crystal; symmetry; case; experiment; functional; result
BaCu2Sb2; P4/nmm; -; -; DFT (r2SCAN); net moment 0.00 μB per atom
ordered GeS0.5Se0.5; P2_1/m; two-dimensional structure, 2-layer-thick film; GeS0.5Se0.5 (alloy, Pnma): surface ionisation energy = 5.6 eV (XPS); DFT (PBE); surface ionization energy 4.64 eV
rhombohedral BaO3Ti; R3m; at a pressure of 5 GPa; BaO3Ti (perovskite, P4mm) at ambient pressure: band gap = 3.3 eV (approximate); GW (G0W0@LDA); calculated band gap 3.53 eV
AgGaMg; Pnma; -; -; DFT (r2SCAN); net moment 0.00 μB per atom